Calculated properties

Calculations on WRh₃Al₄ (Pmmm) with HSE06 yield a volume of 14 Å³/atom.

Calculations on CaRhGa₃ (I4mm) with r²SCAN+rVV10 yield a volume of 19 Å³/atom.

With r2SCAN, we obtain for Ba₂SmCu₃O₆ (P4/mmm) a volume of 15 Å³/atom.

With r2SCAN, we obtain for Zr9Mo4Co (P63/mmc) a volume of 20 Å³/atom.

Calculations on V₂Nb₂CN (P3m1) with OFR2 yield a volume of 12 Å³/atom.

Calculations on SrCu4Ga2 (I4/mcm) with r2SCAN yield a volume of 16 Å³/atom.

With r2SCAN, we obtain for ScCuZn (P6̄m2) a volume of 16 Å³/atom.

In the lab, Na2S2 (R-3m) shows a volume of 26.23 Å³/atom (diffraction). Calculations on beta-Na₂S₂ (P6₃/mmc) with PBE0 yield a volume of 22 Å³/atom.

Calculations on LiFeBr₄ (Cmmm) with PBEsol (remark: doubtful: it relaxed to a cell whose proportions differ from the given one's by over 8%) yield a volume of 24 Å³/atom.

Calculations on Tl₃LaTe₂O₉ (P6₃/mmc) with r2SCAN yield a volume of 17 Å³/atom.

With r²SCAN+rVV10, we obtain for RbBr·H₂O (Pmma) a volume of 22 Å³/atom.

With r2SCAN, we obtain for Ag₃IrF₆ (P2₁/c) a volume of 14 Å³/atom.

Calculations on PbGe7 (Pmm2) with GFN1-xTB (tight binding) yield a volume of 26 Å³/atom.

Calculations on PrAsSe (P4/nmm) with r2SCAN yield a volume of 25 Å³/atom.

With HSE06, we obtain for CaLuTiO₄F (Pnma) a volume of 14 Å³/atom.

With r2SCAN, we obtain for UO₂(HSO₄)₂ (P2₁/c) a volume of 14 Å³/atom.

Calculations on PtTi₄Al₅ (P4/m) (+1.2% strain applied along the [001] axis) with SevenNet-l3i5 (machine-learned potential) (remark: doubtful: it relaxed to a cell whose proportions differ from the given one's by over 8%) yield a volume of 16 Å³/atom.

Calculations on LiTi2Cl6 (C2/m) with r²SCAN+U+rVV10 yield a volume of 22 Å³/atom.

With PBEsol, we obtain for Mg2SnGeP4 (I-4) a volume of 23 Å³/atom.

As measured, unstrained TiPdGe (P-62m) has a volume of 15.52 Å³/atom (293 K, diffraction). Calculations on TiPdGe (P6̄2m) (+1.6% strain applied along the [0001] axis) with SevenNet-l3i5 (machine-learned potential) yield a volume of 16 Å³/atom.

When NH6AsO4 (I-42d) is measured, the volume is 9.53 Å³/atom (diffraction). With r2SCAN, we obtain for KDP-type NH₆AsO₄ a volume of 9 Å³/atom.

With r²SCAN+SOC, we obtain for SrCuPtGe₂ (I4̄m2) a volume of 19 Å³/atom.

In experiments on LaAlO3 (R-3c), the volume is 10.85 Å³/atom (diffraction). With rVV10, we obtain for rhombohedral LaAlO₃ a volume of 11 Å³/atom.

Calculations on Ba₂AcLaO₄I₂ (Cm) with r2SCAN yield a volume of 27 Å³/atom.